Simulation summary

At the DFT (PBEsol) level, Ti2CuAl (space group P4/mmm) shows a lowest zone-center optical phonon frequency (negative if imaginary) of 160.1 cm-1, a phonon-induced electrical resistivity parallel to the basal plane at room temperature of 24.64 μΩ·cm, a c-axis electron-phonon resistivity at room temperature of 43.32 μΩ·cm, an electron-phonon mass enhancement parameter λ of 0.344 and an electronic MFP λe (T = 300 K) of 4.976 nm.

At the HSE06 hybrid DFT level, tetragonal Tl2MnPdF6 (space group P4/mmm) shows a volume of 15.9 Å³/atom.

According to r2SCAN+U, Rb2LiMoF6 (space group Fm-3m) has a formation energy from the elements of -3.04 eV/atom.

According to DFT (PBEsol), layered LiCoO2 has a volume of 7.9 Å³/atom. As measured, it has a volume of 8.04 Å³/atom (298 K, diffraction).

According to PET-OMat-S (machine-learned potential), MoAlN2 (space group P3m1) has a G_VRH of 72.58 GPa, a VRH Young's modulus of 195.3 GPa, an elastic constant C11 of 282.7 GPa, an elastic constant C12 of 194.2 GPa, an elastic constant C13 of 114.6 GPa and an elastic constant C33 of 501.5 GPa.

According to PET-OMat-S (machine-learned potential), tetragonal CaFe2O4 (space group I41/amd) (remark: doubtful: it relaxed to a cell whose proportions differ from the given one's by over 8%) has a lowest zone-center optical phonon frequency (negative if imaginary) of 145.1 cm-1.

According to r2SCAN meta-GGA, cubic HfRh3 (space group Pm-3m) (-3.6% (001) biaxial strain) has a ρλ figure of merit for basal-plane transport of 6.847 10⁻¹⁶ Ω m², a ρλ along the c-axis of 7.447 10⁻¹⁶ Ω m², an energy difference ΔE with respect to the unstrained lattice of 48.63 meV per atom and an average in-plane stress (tensile positive) of -15.09 GPa.

According to r2SCAN, with polar phonons by Feynman's polaron, orthorhombic Be2BrF3 (space group Ima2) has a mp* (large electron polaron) of 0.762 m₀.

At the r2SCAN meta-GGA level, cubic Ti3HgH3 (space group Pm-3n) shows a calculated density of 7.53 g/cm3, a formation energy ΔEcp relative to the most competing phases of -11 meV per atom, a cohesive energy of 3.48 eV/atom and a density of states at the Fermi energy of 0.42 per eV per atom.

According to r2SCAN meta-GGA, tetragonal Bi2InO4Br (space group P4/mmm) has a volume of 16.9 Å³/atom.

At the DFT-LDA level, trigonal ZrSSe (space group P3m1) (remark: doubtful: the gap is so narrow that the bands may be inverted) shows a mh* (harmonic average over directions) of 0.289 m₀.

According to DFT (PBEsol), tetragonal YB4 (space group P4/mbm) has an average linear CTE at room temperature from full quasi-harmonic PBEsol calculations of 5.7 10⁻⁶/K and a magnitude ratio of negative to positive mode contributions to the CTE at room temperature (PBEsol) of 0.0 %. In experiments on it, the linear thermal expansion coefficient is 7.68 10⁻⁶/K (293 to 1273 K).

According to PBE, for the best-conducting or the mean polarisation, half-Heusler MgPdSb (space group F-43m) (wavelength: 633, thickness: 10) has a lowest plasmon energy for the most conductive or the average polarisation of 1.90 eV.

According to DFT (PBEsol), tetragonal TaVN (space group P4/nmm) has a lowest zone-center optical phonon frequency (negative if imaginary) of 110.0 cm-1, a phonon-induced electrical resistivity parallel to the basal plane at room temperature of 12.07 μΩ·cm, a c-axis electron-phonon resistivity at room temperature of 38.76 μΩ·cm, an electron-phonon mass enhancement parameter λ of 0.388 and an electronic MFP λe (T = 300 K) of 8.223 nm.

At the HSE06 hybrid DFT level, tetragonal RbNaO (space group P4/nmm) shows a calculated Eg^dir of 2.130 eV.

At the r2SCAN meta-GGA level, the tetragonal AcRh2Si2 (103) surface (space group I4/mmm) shows a surface energy γ of 1.20 J/m².

According to MS2, tetragonal WAs (space group I41md) has a density of states within about 0.2 eV of the Fermi energy of 0.616 states/eV per atom and a Fermi-surface average of vF of 4.198 10⁵ m/s.

According to rSCAN, a nanosheet of Cd2AsI has a calculated Eg^dir of 0.607 eV.

At the HSE06 hybrid DFT level, rhombohedral LiTh3AsO5 (space group R-3m) shows a calculated smallest valence-to-conduction band separation at the same k-point of 2.25 eV.

According to r2SCAN+D4, the trigonal Hf2N2ICl (0001) surface (space group P-3m1) has a surface energy γ of 0.08 J/m².

According to r2SCAN meta-GGA, Mn3GaB (space group Pm-3m) has a current spin polarization of 52 %, a ħω_p (minimum over directions) of 4.64 eV, a ħω_p (largest principal component) of 4.64 eV, a ρλ product of 12.7 10⁻¹⁶ Ω m², a ρ0λ along the optimal transport axis of 12.7 10⁻¹⁶ Ω m² and a resistivity–mean free path product along the least favorable axis of 12.7 10⁻¹⁶ Ω m².

At the PBE+D3(BJ) level, a sheet of Hg3B2O6 (space group R-3c) (2 layers) shows a cleavage energy Ecl of 0.47 J/m².

According to r2SCAN meta-GGA, rhombohedral LaThPbSb (space group R3m) has a magnetization M of 0.00 μB/atom.

According to DFT (PBEsol), L10 PdPt has a bulk modulus K of 252 GPa.